compound & symmetry & case & measured & functional & remark & result \\
\hline
Ba-Ca-Ga compound Ba$_{2}$CaGa & Cmcm & - & - & DFT-r2SCAN & - & atomic volume 46.2 A^3/atom \\
spinel magnesium indium selenide & - & - & - & DFT-r2SCAN & - & high-frequency relative permittivity 6.82 \\
titanium aluminum nitride (Ti$_{5}$Al$_{3}$N) & P6$_{3}$/mcm & - & - & DFT-r2SCAN & - & heat of formation -0.70 eV/atom \\
MoTeO$_{6}$ & R$\bar{3}$ & - & - & r²SCAN+U & - & crystal density 5.50 g/cm³; signed distance to the hull of all other phases (positive above) 53 meV per atom \\
Li-Pd-Sn compound Li$_{2}$PdSn$_{2}$ & P$\bar{3}$m1 & - & - & DFT-PBEsol & - & crystal density 6.23 g/cm³; density of states at the Fermi level 0.30 per eV per atom \\
HfO2: monoclinic HfO2 with 1 C, 1 N and 1 H added, and 1 O removed, structure 88c306 & - & - & - & PBEsol & - & relative energy (starting structure = 0) 0.04 eV \\
RbYI3 & P63/m & - & - & r²SCAN+rVV10 & - & smallest principal plasma frequency ħω_p 0.65 eV; flat-surface solar absorptance 79 % \\
BaOs4Sb12 & Im-3 & - & - & a learned potential, Reuss's bound at 300 K, on a structure that the potential relaxed and DFT didn't & - & Reuss bulk modulus at 300 K from a machine-learning interatomic potential 106.6 GPa \\
wurtzite aluminum nitride & P6$_{3}$mc & under 3 GPa & AlN (wurtzite, P63mc) at ambient pressure: a = 3.112 Å, density 3.26 g/cm³ (300 K) & DFT-PBEsol & - & cell parameter a 3.101 Å; unit-cell parameter c 4.961 Å; crystal density 3.295 g/cm³; mean nearest-neighbour distance 1.883 Å; shortest Al–X distance (X in the first shell) 1.883 Å; distance from aluminum to the furthest atom in its first coordination sphere 1.896 Å \\
lithium silicide (LiSi$_{8}$) & Imm2 & - & - & DFT-r2SCAN & - & highest Γ-point phonon frequency without LO–TO splitting 489 cm⁻¹; lowest optic-mode frequency ω$_{opt}$,min 118 cm⁻¹; rms vibrational wavenumber 330 cm⁻¹ \\
Ruddlesden-Popper Ba2SnO4 & I4/mmm & +1.6% uniaxial strain along [001], other dimensions held & - & GLLB-SC & - & m$_{h}$* (harmonic average over directions) 1.960 m_0 \\
MgZnSSe & P3m1 & -1.5% biaxial strain in the (0001) plane & - & DFT (LDA) & - & theoretical E$_{g}$ 1.64 eV \\
cubic aluminum antimonide & - & biaxially strained by +1% in the (001) plane & unstrained AlSb (F-43m): smallest direct gap 2.3 eV & PBE+SOC & - & theoretical lowest direct bandgap 0.934 eV \\
calcium ruthenium silicide (CaRu$_{2}$Si$_{2}$) & I4/mmm & - & - & DFT-r2SCAN & - & crystal density 5.88 g/cm³; signed distance to the hull of all other phases (positive above) -90 meV per atom; atomisation energy per atom 5.59 eV/atom; density of states at the Fermi level 0.29 per eV per atom \\
indium aluminum nitride (InAl$_{2}$N$_{3}$) & P3m1 & biaxially strained by +1.5% in the (0001) plane & - & PBE+rVV10L & - & theoretical lowest direct bandgap 1.197 eV \\
molybdenum ruthenium boride (Mo$_{2}$RuB$_{2}$) & P4/mbm & - & - & DFT-r2SCAN & - & compression modulus 320 GPa \\
Al-Cu compound AlCu & P4/mmm & - & - & DFT (LDA) & doubtful: the cell and its end members may not have kept one structure & mixing energy relative to Cu and Al in the Fm$\bar{3}$m structure -167.0 meV per atom \\
Sr$_{2}$BiO$_{6}$As & Cmc2$_{1}$ & - & - & DFT-PBE & - & magnetic moment 0.00 μB per atom \\
indium aluminum phosphide (InAl$_{3}$P$_{4}$) & P$\bar{4}$m2 & - & - & GFN1-xTB (tight binding) & - & atomic volume 22.7 A^3/atom \\
Ba-Pa-Os-Ir compound Ba$_{2}$Pa$_{6}$OsIr & Fm$\bar{3}$m & - & - & DFT-r2SCAN & - & crystal density 10.53 g/cm³; atomisation energy per atom 5.32 eV/atom; density of states at the Fermi level 1.57 per eV per atom \\
Sr2BiVO6 & Cmc21 & - & - & r²SCAN, for one domain at 0 K & - & absolute c-axis piezoelectric strain coefficient d$_{33}$ 0.1 pC/N \\
Y-Ag-Sn compound YAg$_{2}$Sn & Fm$\bar{3}$m & - & - & LAK & - & second-order elastic constant C$_{44}$ 31.36 GPa; Hill-averaged Poisson ratio 0.415 \\
GaB$_{3}$As$_{4}$ & P$\bar{4}$3m & - & - & DFT-PBEsol & - & compression modulus 115 GPa \\
SnO & P21/c & - & SnO (P4/nmm): band gap 0.7 eV (indirect, optical absorption) & r²SCAN+rVV10 & - & theoretical E$_{g}$ 1.41 eV \\
ZrSiC$_{2}$ & P3m1 & - & - & DFT-PBEsol & - & frequency of the lowest Γ-point optical mode (negative values denote imaginary frequencies) 166.3 cm⁻¹ \\
strontium manganese hafnium oxide (SrMnHf$_{2}$O$_{6}$) & Pmc2$_{1}$ & double counting: following, kelvin: 600 & - & PBEsol+DMFT at 600 K & - & minimum of the magnetic-ion character at the VBM and at the CBM (DMFT, 0 if gapless or if the gap is set by a wide band) 6 %; average long-lived magnetic moment of the Mn atoms from DMFT 4.8 Bohr magnetons \\
Ga$_{2}$In$_{2}$S$_{3}$Se & P3m1 & biaxially strained by +1% in the (0001) plane & - & revPBE+D3(BJ) & - & theoretical lowest direct bandgap 0.765 eV \\
yttrium scandium silicide (Y$_{3}$Sc$_{2}$Si$_{3}$) & P6$_{3}$/mcm & - & - & DFT-r2SCAN & - & heat of formation -0.79 eV/atom \\
scandium indium sulfide (ScInS$_{3}$) & R$\bar{3}$ & - & - & DFT-HSE06 & - & theoretical minimum direct band gap 2.81 eV \\
anatase titania & - & under 2.5 GPa & TiO2 (anatase, I41/amd) at ambient pressure: electron mass 1 m_e (approximate) & DFT-PBEsol & - & m$_{e}$* 0.55 m_0 \\
Ti-Mo compound TiMo$_{2}$ & I4/mmm & - & - & PET-MAD-S 1.6 (machine-learned potential) & - & compression modulus 162 GPa \\
Cs-Tl-Bi compound Cs$_{2}$Tl$_{2}$Bi & I4/m & - & - & DFT-PBE & - & crystal density 5.56 g/cm³; signed distance to the hull of all other phases (positive above) -26 meV per atom; atomisation energy per atom 1.86 eV/atom \\